DFT results

With r2SCAN + spin-orbit coupling, we obtain for YMo2Fe10 in Immm a spin magnetisation of 1.52 T. As measured, YMo2Fe10 (alloy, I4/mmm) has a saturation moment per atom of 0.9692 μB (5 K, magnetometry). With r2SCAN + spin-orbit coupling, we obtain for monoclinic Ni8RuRh2 in C2/m a spin magnetisation of 0.86 T.